Simulation summary

r2SCAN+rVV10 gives Im3̄m Ta(110) on a P2₁/c LaVO₄(010) substrate a minimum atom–atom distance between film and substrate of 2.12 Å and an interfacial dipole of 1.19 eV.
r2SCAN+rVV10 gives orthorhombic CsRbLiI₃ [Cmcm, No. 63] an electron m* (∥ b) of 0.34 m_e, an electron effective mass along [100] of 0.35 m_e and an effective electron mass in the c direction of 0.35 m_e.
r²SCAN predicts that GaSb(110) contacted by Ru₂P has an interface energy per unit area of 0.78 J m⁻².
r²SCAN predicts that rhombohedral BaPd₆Al₁₂ [R3̄m, No. 166] has a width of the hyperbolic frequency range of 0.00 eV and an average interband dielectric loss factor ε″ over the 800–2500 nm band of 46.
r²SCAN gives orthorhombic ordered Hf₀.₁₂₅Zr₀.₇₅Ti₀.₁₂₅ [Amm2, No. 38] an imaginary part of the dielectric constant due to interband transitions at 3 eV of 16 and an imaginary part of the dielectric constant due to interband transitions at 5 eV of 8.0.
r²SCAN predicts that tetragonal FeCo₄ [I4/m, No. 87] has a V/N of 11.1 Å³ per atom.
r2SCAN+rVV10 with HSE06 band edges predicts that the R3̄c Ga₂O₃(0001)/Fm3̄m PbS(111) interface has a hole barrier from Ga₂O₃ into PbS of -3.54 eV.
PET-OMat-S (machine-learned potential) gives rhombohedral Bi (+3% uniaxial strain along [1-100]) (remark: doubtful: it relaxed to a cell whose proportions differ from the given one's by over 8%) a V/N of 36.5 Å³ per atom. Measurements on unstrained Bi (R-3m) find a volume of 35.38 Å³/atom (diffraction).
r2SCAN+rVV10 gives I4₁/amd GdVO₄(110) on a P6₃mc AlN(101̄0) substrate a work per unit area to separate the interface into two free surfaces of 1.88 J m⁻², a minimum atom–atom distance between film and substrate of 1.80 Å and an interfacial dipole of -0.449 eV.
r2SCAN+rVV10 gives amorphous Si59Al41 oxynitride with 49% N (remark: a learned potential made the glass; this method failed its lab check; its conductivities tend to be low) an Allen–Feldman κ at 600 K of 1.57 W/m·K.
HSE predicts that a H atom occupying an O site (HO) in non-crystalline Zr–Si–O (16.7 at.% Zr, 16.7 at.% Si and 66.7 at.% O) (mean over sites) (remark: this method missed its lab check; a learned potential made the glass; only 1 of 6 sites gave a value) has a vertical charge transition level above the VBM, charge 0 to -1 of 5.49 eV and an EC − Et, vertical transition 0 → -1 of 0.12 eV.
PET-OMat-S (machine-learned potential) gives orthorhombic Zn₄SeSTe₂ [Ama2, No. 40] a vt (polycrystal) of 2.184 km/s and a θD^el of 246.4 K.